Simulation summary

When Ag6BiF12 in P-1 is calculated with r2SCAN meta-GGA, the elastic modulus c45 is -0.5 GPa, the elastic modulus c46 is -1.6 GPa and the elastic modulus c56 is -0.1 GPa. When hole-type charge carriers in PbCl2-type CaF2 is calculated with r2SCAN + SOC (remark: The holes are so heavy that they may hop rather than move in bands, which the calculation assumes), the peak τ-scaled power factor σS²/τ at room temperature is 20 ×10¹⁰ W/(m K² s), the peak τ-scaled power factor σS²/τ at 600 K is 28 ×10¹⁰ W/(m K² s) and the peak τ-scaled power factor σS²/τ at 900 K is 28 ×10¹⁰ W/(m K² s). We ran GGA-PBEsol on Zr3SnO8 in Ia-3 and found that its volumetric mass density is 6.39 g/cc and its formation energy with respect to competing phases is 81 meV atom⁻¹. We ran r2SCAN meta-GGA on CaTiTaIr2 in I-4m2 (remark: metallic, and in good metals electrons carry most of the heat) and found that its Pugh's ductility index (B/G) is 3.21, its compressional wave velocity is 4.46 km s⁻¹, its v_t is 2.09 km s⁻¹, its Debye velocity is 2.36 km s⁻¹, its θ_D is 258 K and its κ_min is 0.65 W m-1 K-1. We ran r2SCAN+rVV10 on LaGdH2I4 in P-6m2 and found that its shortest Gd–H distance is 2.38 Å, its shortest La–H distance is 2.38 Å, its shortest Gd–I distance is 3.17 Å and its shortest La–I distance is 3.25 Å. We ran r2SCAN with HSE06 band edges on an O interstitial (O_i) in sillenite-type Bi12GeO20 (remark: further charges may be stable) and found that its ε(2+/0) − E_v is 1.06 eV and its E_c − ε(2+/0) is 2.56 eV. When interstitial Ru (Ru_i) diffusion in BN (zinc-blende, 1+ charge state, unpaired electrons: 1) is calculated with r2SCAN meta-GGA (remark: this method missed its lab check), the energy barrier for migration in three dimensions is 2.30 eV. We ran r2SCAN+rVV10 on Ni2CuSn in P4/mmm and found that its volume per atom is 12.8 Å³ per atom. In the lab, Ni2CuSn (Fm-3m) shows a volume of 13.05 Å³/atom (diffraction). We ran r2SCAN meta-GGA on Ca3WO6 in R-3 and found that its ΔH_f is -3.08 eV atom⁻¹. In experiments on Ca3WO6 (P21/c), the formation enthalpy is -2930 kJ/mol, or -3.04 eV/atom (298 K, thermochemical tables). We ran r2SCAN+rVV10 on ordered Mg0.5Hg0.5Te in P-4m2 and found that its bulk modulus is 40 GPa. We ran r2SCAN meta-GGA on Lu5Ge3 in P63/mcm and found that its volume per atom is 22.8 Å³ per atom. We ran SOGGA on the (11-20) surface plane of RuCu in P-6m2 (5.2 Å thin film) and found that its WF is 4.40 eV. We ran r2SCAN+U on AcV3(BO3)4 in R3 and found that its net magnetic moment μ is 0.30 μ_B/atom. We ran HSE06 hybrid DFT on O-site N (NO) in Sr6ZrO8 in Fm-3m (at (0.21, 0, 0) on a 24e lattice site) (remark: further charges may be stable) and found that its ε(3+/+) − E_v is 1.38 eV, its E_c − ε(3+/+) is 3.92 eV, its ε(+/0) − E_v is 1.51 eV, its E_c − ε(+/0) is 3.79 eV, its ε(0/−) − E_v is 2.44 eV and its E_c − ε(0/−) is 2.86 eV. When a missing Se atom (VSe) in ordered SrSe0.2S0.8 in C2/m (optimal growth conditions for forming the defect) is calculated with r2SCAN+rVV10 with HSE06 band edges (remark: further charges may be stable), the defect formation energy with E_F halfway between the VBM and CBM is -0.71 eV. When La4CuAu2Sb8 in I-42m is calculated with r2SCAN+rVV10, the plasma frequency is 4.32 eV, the root-mean-square Fermi velocity is 7.18 ×10⁵ m/s, the ρ_0 × λ is 21.4 ×10⁻¹⁶ Ω m², the ω_p,min is 2.17 eV, the largest principal plasma frequency is 5.06 eV and the ρ × λ (best axis) is 16.6 ×10⁻¹⁶ Ω m². When BaPmAgTe3 in Cmcm is calculated with r2SCAN+rVV10, the volume per atom is 32.9 Å³ per atom. When Pb3TiO5 in Pmm2 is calculated with a fit to the RPA's screening (on r2SCAN's bands), the inverse screening length μ is 1.31 Å⁻¹. When Na2UO4 in P2/m is calculated with r2SCAN+rVV10, the volumetric mass density is 5.47 g/cc, the formation energy with respect to competing phases is 42 meV atom⁻¹ and the E_coh is 5.60 eV atom⁻¹. In the lab, Na2UO4 (orthorhombic, Fmmm) shows a density of 5.51 g/cm³. When FeIrPd in P4/nmm is calculated with r2SCAN + SOC, the iron orbital moment m_orb for S ∥ c is 0.070 Bohr magnetons and the palladium orbital moment m_orb for S ∥ c is -0.002 Bohr magnetons. When MgO2 in Pa-3 is calculated with r2SCAN meta-GGA, the dimensionless Fröhlich coupling strength for electrons is 4.80, the e⁻ polaron binding energy is 366 meV, the hole–LO-phonon Fröhlich coupling α_h is 5.76 and the averaged LO-phonon energy E_LO is 71 meV. We ran r2SCAN+rVV10 on Rb2Se2 in P-62m and found that its volume per atom is 38.1 Å³ per atom. We ran HSE06 hybrid DFT on RbTlThBr6 in P-31c and found that its theoretical minimum direct energy gap is 4.52 eV, its theoretical E_g (with SOC) is 4.28 eV and its theoretical spin-orbit-corrected direct band-gap energy is 4.33 eV. When CaLa2YRh in P4/mmm is calculated with r2SCAN meta-GGA, the elastic modulus c11 is 70.7 GPa, the elastic modulus c12 is 27.5 GPa, the elastic modulus c13 is 31.6 GPa, the elastic modulus c33 is 62.3 GPa, the elastic modulus c44 is 14.6 GPa and the elastic modulus c66 is 13.0 GPa. When K2BeO2 in P21/c (at 300 kelvin) is calculated with r2SCAN meta-GGA, the frequency below which phonons contribute 50% of κ_L in 100 nm grains is 53 1/cm and the frequency below which phonons contribute 90% of κ_L in 100 nm grains is 194 1/cm. We ran r2SCAN meta-GGA on Cu8GaAl2 in C2/m and found that its ε_2 at 0.5 eV excluding the intraband (Drude) term is 96, its ε_2 at 0.75 eV excluding the intraband (Drude) term is 35, its ε_2 at 1 eV excluding the intraband (Drude) term is 14, its ε_2 at 1.25 eV excluding the intraband (Drude) term is 7.8, its ε_2 at 1.5 eV excluding the intraband (Drude) term is 5.8 and its ε_2 at 2 eV excluding the intraband (Drude) term is 8.2. We ran r2SCAN meta-GGA on Zr2Co3Cu4 in Fmmm and found that its ρλ figure of merit along the worst transport axis is 16.7 ×10⁻¹⁶ Ω m² and its spin polarization of the current is 0.0 %. We ran r2SCAN+rVV10 on antifluorite Li2O(111) with a trigonal SrZn2P2(0001) overlayer and found that its work of interfacial separation is 0.67 J m⁻², its shortest distance across the interface is 2.05 Å and its interfacial dipole is 2.64 eV. We ran r2SCAN meta-GGA on Ni2GaP in P21/c and found that its theoretical band gap E_g is 0.00 eV. We ran r2SCAN+rVV10 on C4H12Cu2F4N2O4 in C2/c and found that its net magnetic moment μ is 0.00 μ_B/atom. When BaNi2In in P63/mmc is calculated with r2SCAN meta-GGA, the bulk modulus is 60 GPa. When cubic K2Se(111) with a cubic LaPt2(111) overlayer is calculated with r2SCAN+rVV10, the shortest distance across the interface is 2.50 Å and the interfacial dipole is 3.07 eV.